First-principles data

According to PET-OMat-S (machine-learned potential), MgS (space group P42/mnm) has an atomic volume of 24.1 A^3/atom. Experimentally, MgS (Fm-3m) has a volume of 17.61 Å³/atom (diffraction).
At the r²SCAN level, LaPd9Cu3 (space group C2/m, No. 12) shows an atomic volume of 15.6 A^3/atom.
According to r2SCAN+U, Cu11Ta6O26 (space group P-1, No. 2) has an atomic volume of 11.9 A^3/atom.
According to r²SCAN, CuAu6Zn (space group P4/mmm, No. 123) has an atomic volume of 16.4 A^3/atom.
At the mBEEF level, MgCdZn5O7 (space group R3m) (at 2.5 GPa) (remark: doubtful: the differences between the cells may be largely numerical noise or rounding) shows an atomic volume of 12.4 A^3/atom.
At the r²SCAN level, spinel-type K2Zn(CN)4 shows an atomic volume of 22.2 A^3/atom. As measured, it has a volume of 22.41 Å³/atom (diffraction).
At the r2SCAN+rVV10 level, Bi2Hg4TaO4F4 (space group P-1) shows an atomic volume of 16.2 A^3/atom.
According to r2SCAN+rVV10, C9H11CdClN6O (space group P-1, No. 2) has an atomic volume of 10.8 A^3/atom.
According to GGA-PBEsol, InGa2AlAs4 (space group Amm2) (-2% uniaxial strain along [100]) has an atomic volume of 23.8 A^3/atom.
According to HSE06+D3, chalcopyrite CdSiSb2 has an atomic volume of 28.8 A^3/atom.
At the r²SCAN level, Zr2Ni7 (space group C2/m, No. 12) shows an atomic volume of 12.6 A^3/atom. In experiments on Zr2Ni7 (C2/m), the volume is 12.76 Å³/atom (diffraction).
At the r2SCAN+rVV10 level, PbTlSeBr (space group R3m, No. 160) shows an atomic volume of 32.4 A^3/atom.
At the PET-OMAD-S (machine-learned potential) level, Pb3MgSe4 (space group R-3m) (+1.5% uniaxial strain along [1-100]) shows an atomic volume of 26.5 A^3/atom.
At the r²SCAN level, LaRhH6 (space group R-3m) (no spin) shows an atomic volume of 9.6 A^3/atom.
At the GGA-PBEsol level, Zr3W2 (space group I4/mmm, No. 139) (+1.6% axial strain in the [001] direction) shows an atomic volume of 19.2 A^3/atom.
According to r²SCAN, Lu12Zr11PO41N (space group Cm, No. 8) has an atomic volume of 15.4 A^3/atom.
According to r²SCAN, Li2Ga2Se3Te (space group C2, No. 5) has an atomic volume of 25.0 A^3/atom.
According to r2SCAN+rVV10, Ba4(CN2)2N (space group C2/m, No. 12) has an atomic volume of 24.4 A^3/atom.
At the OFR2 level, CsRb2ReO4 (space group I-4, No. 82) ((001) plane strained biaxially by +0.8%) shows an atomic volume of 21.5 A^3/atom.
At the SevenNet-l3i5 (machine-learned potential) level, Zr2OF5 (space group I4/mmm, No. 139) shows an atomic volume of 18.4 A^3/atom.
According to GGA-PBEsol, ZrTiPt2 (space group P-1, No. 2) has an atomic volume of 17.3 A^3/atom.
According to r2SCAN+rVV10, Ge3SiTe5 (space group P2_1/c, No. 14) has an atomic volume of 30.5 A^3/atom.
At the r²SCAN level, Pt3Ag (space group Cmmm, No. 65) shows an atomic volume of 15.6 A^3/atom. Measurements on Pt3Ag (Pm-3m) find a volume of 14.83 Å³/atom (diffraction).
According to r²SCAN, Ca2CuF8 (space group C2/m, No. 12) has an atomic volume of 12.9 A^3/atom.
At the BLYP+D3(BJ) level, RbNaZnS2 (space group C2/c, No. 15) shows an atomic volume of 24.5 A^3/atom.
According to r²SCAN, VCrB2 (space group Amm2, No. 38) ((001) plane strained biaxially by +0.75%) has an atomic volume of 8.7 A^3/atom.
According to PET-MAD-S 1.6 (machine-learned potential), Tl2PbBr2I2 (space group C2/m, No. 12) has an atomic volume of 39.4 A^3/atom.
According to GGA-PBEsol, CsC2O2 (space group C2/m, No. 12) (-1.2% axial strain in the [010] direction) has an atomic volume of 18.6 A^3/atom.
At the GGA-PBEsol level, BeCu2SiTeSe3 (space group P1) (P1 order with 67% unlike pairs) shows an atomic volume of 20.6 A^3/atom.
At the vdW-DF2 level, Ca2PbI6 (space group C2/m, No. 12) shows an atomic volume of 45.5 A^3/atom.
According to r²SCAN, Mg4PdGa3 (space group Pmm2) has an atomic volume of 18.2 A^3/atom.
According to HISS, In4Al2AsSb5 (space group P3m1, No. 156) has an atomic volume of 31.4 A^3/atom.